{"compound": "ordered Hg0.5Mg0.5S", "space_group": "R3m", "method": "AM05", "theoretical direct band gap [eV]": 0.927}
{"compound": "strontium tellurate", "space_group": "P2/c", "system": "(010)-oriented surface, 6.0 Å film", "method": "PBEsol", "theoretical direct band gap [eV]": 2.015}
{"compound": "chalcopyrite CuGaTe2", "space_group": "I-42d", "system": "+3% uniaxial strain along [100], other dimensions held", "method": "HSE06", "theoretical direct band gap [eV]": 1.179, "orientationally averaged effective hole mass (harmonic average) [m_e]": 0.206, "strain energy Es [meV atom⁻¹]": 5.652, "σ_uniaxial (tensile > 0) [GPa]": 2.139, "experimental value": "CuGaTe2 (I-42d): hole mass = 0.65 m_e (powder, doped, 300 K, density-of-states mass from measured Seebeck and Hall data); unstrained CuGaTe2 (chalcopyrite, I-42d): band gap = 1.23 eV"}
{"compound": "S3Se3TiZr2", "space_group": "R3", "system": "-1% uniaxial strain along [11-20]", "method": "HSE06+D3", "theoretical direct band gap [eV]": 1.433, "strain energy Es [meV atom⁻¹]": 0.994, "σ_uniaxial (tensile > 0) [GPa]": -1.210}
{"compound": "InPt2SbTi2", "space_group": "I-42d", "system": "+1.2% biaxial strain in the (001) plane", "method": "HSE06", "theoretical direct band gap [eV]": 1.237, "strain energy Es [meV atom⁻¹]": 3.509, "mean in-plane stress (negative in compression) [GPa]": 2.520}
{"compound": "antifluorite magnesium methanide", "system": "+3% biaxial strain in the (001) plane", "method": "DD-r²SCANH", "theoretical direct band gap [eV]": 2.046}
{"compound": "GaInO3", "space_group": "R3c", "system": "-0.75% biaxial strain in the (0001) plane", "method": "PBE0", "theoretical direct band gap [eV]": 4.279, "experimental value": "unstrained GaInO3 (β-Ga2O3 type, C2/m): band gap = 3.3 eV (approximate)"}
{"compound": "beryllia", "space_group": "I4/m", "method": "GW (G₀W₀@HSE06)", "theoretical direct band gap [eV]": 9.724, "experimental value": "BeO (wurtzite, P63mc): band gap = 10.6 eV"}
{"compound": "LiO4ScZn2", "space_group": "I-42m", "method": "AM05", "theoretical direct band gap [eV]": 2.894}
{"compound": "ordered Mg0.4Cd0.6S0.6Se0.4", "space_group": "R3m", "system": "+3% biaxial strain in the (0001) plane", "method": "HSE03", "theoretical direct band gap [eV]": 1.782}
{"compound": "wurtzite boron nitride", "method": "HSE06", "theoretical direct band gap [eV]": 9.927, "experimental value": "BN (hexagonal (layered), P63/mmc): smallest direct gap = 6.42 eV (film, 300 K, photocurrent excitation spectroscopy)"}
{"compound": "GaSCl", "space_group": "Amm2", "system": "+1.5% biaxial strain in the (001) plane, other dimensions held", "method": "HSE06+D3", "theoretical direct band gap [eV]": 4.327, "orientationally averaged effective hole mass (harmonic average) [m_e]": 2.032, "strain energy Es [meV atom⁻¹]": 1.721, "mean in-plane stress (negative in compression) [GPa]": 0.947}
{"compound": "AlBaGaSe4", "space_group": "P4/nbm", "method": "HSE06", "theoretical direct band gap [eV]": 3.158}
{"compound": "BiSc5Se6Te3", "space_group": "P3m1", "method": "TM", "theoretical direct band gap [eV]": 1.191}
{"compound": "barium hexafluoronickelate(IV)", "space_group": "R-3m", "system": "+1.5% biaxial strain in the (0001) plane", "method": "DD-r²SCANH", "theoretical direct band gap [eV]": 5.965}
{"compound": "Cd6S5Te", "space_group": "R3", "method": "WC", "theoretical direct band gap [eV]": 0.982}
{"compound": "CdHgS7Zn5", "space_group": "R3m", "method": "r2SCAN", "theoretical direct band gap [eV]": 1.361}
{"compound": "Sn2TiSiO6", "space_group": "R3", "method": "SCAN+rVV10", "theoretical direct band gap [eV]": 1.720}
{"compound": "anatase-type ZrO2", "space_group": "I41/amd", "system": "at 8 GPa", "method": "DD-RSH-CAM", "theoretical direct band gap [eV]": 7.271, "experimental value": "ZrO2 (monoclinic, P21/c) at ambient pressure: smallest direct gap = 5.3 eV (electron energy loss spectroscopy)"}
{"compound": "gallium orthovanadate", "space_group": "I41/a", "method": "r²SCAN+D3(BJ)", "remark": "doubtful: it relaxed to a cell whose proportions differ from the given one's by over 8%", "theoretical direct band gap [eV]": 2.798}
{"compound": "dipotassium tellurate", "space_group": "I4/mmm", "method": "HSE06", "theoretical direct band gap [eV]": 3.752}
{"compound": "ordered AlP0.25As0.75", "space_group": "P3m1", "system": "(11-20)-oriented surface, 7.9 Å film", "method": "HSE06", "theoretical direct band gap [eV]": 2.460}
{"compound": "AuOY", "space_group": "P4/nmm", "system": "(100)-oriented surface, 7.6 Å film", "method": "HSE06", "theoretical direct band gap [eV]": 0.880}
{"compound": "ordered SnS0.5Se1.5", "space_group": "Pmn21", "method": "B1WC", "theoretical direct band gap [eV]": 1.435}